Simulation summary

crystal & symmetry & functional & result & measured \\
\hline
NiAgCu2 & P4mm & PBEsol & lattice constant a 2.696 Å; c 6.828 Å; mass density 9.829 g/cm^3; ⟨dNN⟩ 2.495 Å & - \\
InPS3Se & P1 & HSE06 & lattice constant a 5.823 Å; cell length b 5.934 Å; c 6.138 Å & - \\
1T-HfSe2 & No. 164 & r2SCAN+D3(BJ) & lattice constant a 3.744 Å; c 6.199 Å; mass density 7.424 g/cm^3; ⟨dNN⟩ 2.662 Å; shortest center-to-vertex distance in the Se coordination polyhedron 2.662 Å; longest Se–neighbour distance in the first coordination sphere 2.662 Å & a = 3.75 Å (hexagonal), density = 7.46 g/cm³ \\
hexagonal PdTe & - & r2SCAN & lattice constant a 4.185 Å; c 5.735 Å; mass density 8.935 g/cm^3; ⟨dNN⟩ 2.810 Å; average nearest-neighbor distance around Te (CN = 6) 2.810 Å & a = 4.152, c = 5.672 Å (diffraction), density = 9.18 g/cm³ (kotulskite, nickeline type) \\